Simulation summary

1. tetragonal Zr4CuGe (space group P4/mcc, #124): DFT (r2SCAN) energy above the ground-state hull 42 meV/atom, cohesion energy 5.51 eV atom⁻¹, electronic DOS g(EF) 1.09 per eV per atom, bare electronic specific heat coefficient γ 15.42 mJ/(mol K²), mass density 7.05 g/cc
2. amorphous Si10Te50S40: r²SCAN+rVV10 (remark: a learned potential made the glass) vibrational entropy S_vib at 300 K 4.85 k_B per atom, vibrational zero-point energy 32.5 meV/atom
3. millerite (NiS) (space group R3m): DFT-PBEsol lowest optical phonon frequency at Γ (imaginary shown as negative) 158.6 cm-1, average linear CTE at 300 K 10.64 10⁻⁶/K, mode-averaged Grüneisen parameter at T = 300 K 1.632, Cp (300 K) 45.66 J/(mol K), entropy at 298.15 K 50.08 J/(mol K) [measured: linear thermal expansion coefficient 14.5 10⁻⁶/K (295 K), heat capacity 47.1 J/(mol K) (γ, 298.15 K), standard entropy 12.66 cal/(mol K) (γ, 298 K, extrapolated below 51 K, low-temperature calorimetry)]
4. CaAl2Si2-type BaCd2As2 (space group P-3m1): r²SCAN+rVV10 Cv (T = 50 K) 59.5 J/(mol K), Cv (T = 100 K) 98.5 J/(mol K), Cv (T = 200 K) 117.0 J/(mol K), Cv (T = 298 K) 121.0 J/(mol K), Cv (T = 600 K) 124.0 J/(mol K), Cv (T = 1000 K) 124.5 J/(mol K)
5. hexagonal ErMn6Sn6 (space group P6/mmm, #191): DFT (r2SCAN) energy above the ground-state hull 1 meV/atom, electronic DOS g(EF) 0.52 per eV per atom, bare electronic specific heat coefficient γ 15.9 mJ/(mol K²), mass density 8.06 g/cc, net magnetic moment excluding 4f moments 0.00 μB per formula unit, DFT+SOC formation energy -0.182 eV atom⁻¹
6. trigonal MoSi7C8 (space group P3m1, #156): PBEsol+DMFT electronic specific-heat coefficient γ 3.10 mJ/(mol K²)
7. orthorhombic Ca23ZnZr4O32 (space group Amm2, #38), element: Zn: a learned potential, harmonic, at constant volume, without any electrons' part, on a structure that the potential relaxed and DFT didn't lattice specific heat Cv at 298 K (harmonic phonons, ML potential) 1218 J/(mol K)
8. Ti4Ru3Cu (space group Pmmm): DFT (r2SCAN) energy above the ground-state hull 43 meV/atom, cohesion energy 5.81 eV atom⁻¹, electronic DOS g(EF) 0.62 per eV per atom, bare electronic specific heat coefficient γ 11.68 mJ/(mol K²), mass density 8.06 g/cc
9. orthorhombic Ta5In (space group Cmmm, #65): DFT (r2SCAN) energy above the ground-state hull 31 meV/atom, cohesion energy 7.01 eV atom⁻¹, electronic DOS g(EF) 0.87 per eV per atom, bare electronic specific heat coefficient γ 12.24 mJ/(mol K²), mass density 15.29 g/cc, DFT+SOC formation energy 0.018 eV atom⁻¹
10. Ti3Rh (space group Cmcm): PBEsol+DMFT electronic specific-heat coefficient γ 10.952 mJ/(mol K²)
11. monoclinic ScBi3Ru2O9 (space group C2/m, #12): PBEsol+DMFT electronic specific-heat coefficient γ 52.16 mJ/(mol K²)
12. hexagonal La5Ag3 (space group P63/mcm, #193): DFT (r2SCAN) energy above the ground-state hull 45 meV/atom, cohesion energy 3.69 eV atom⁻¹, electronic DOS g(EF) 1.15 per eV per atom, bare electronic specific heat coefficient γ 21.60 mJ/(mol K²), mass density 6.84 g/cc